Calculated properties

compound & space group & case & expt. & functional & result \\
\hline
LaLuAg$_{2}$ & Fm$\bar{3}$m & - & - & r²SCAN & calculated density 8.76 g/cc; cohesive energy of the solid 3.75 eV per atom; N(E$_{F}$) 0.611 per eV per atom \\
cubic calcium fluoride & - & (001) in-plane biaxial strain of -2% & unstrained CaF2 (Fm-3m): volume = 13.59 Å³/atom (diffraction) & GGA-PBE & cell volume per atom 13.6 A^3/atom \\
TiCuAl$_{2}$ & P$\bar{6}$m2 & - & - & PET-MAD-S 1.6 (machine-learned potential) & cell volume per atom 14.7 A^3/atom \\
alpha-lithium nitride & - & (0001) in-plane biaxial strain of +2% & unstrained Li3N (P6/mmm): static permittivity = 6 (along c, infrared reflectivity) & r²SCAN & total (electronic + ionic) dielectric constant 10.6 \\
ferroselite (iron diselenide) & - & -1% uniaxial strain parallel to [001] & unstrained FeSe2 (Pnnm): thermal conductivity = 7.96 W/(m K) (polycrystal, 99.7% dense, 300 K, less the electrons' part, laser flash) & PET-OMat-S (machine-learned potential) & direction-averaged lattice contribution to the thermal conductivity at room temperature 27.36 W/m·K; average lattice thermal conductivity of the isotopically pure crystal at room temperature 32.90 W/m·K \\
GdTi$_{3}$Te$_{6}$ & R$\bar{3}$ & - & - & r²SCAN & cell volume per atom 28.6 A^3/atom \\
In$_{3}$SbSe$_{2}$ & P3m1 & - & - & r²SCAN+rVV10 & calculated density 5.54 g/cc; decomposition energy ΔE$_{d}$ (compound minus competing phases) 82 meV/atom; cohesive energy of the solid 3.11 eV per atom; N(E$_{F}$) 0.05 per eV per atom \\
VWCN & P3m1 & - & - & GGA-PBEsol & minimum optical phonon frequency ω$_{min}$ at the Γ point (imaginary modes negative) 249.5 cm-1 \\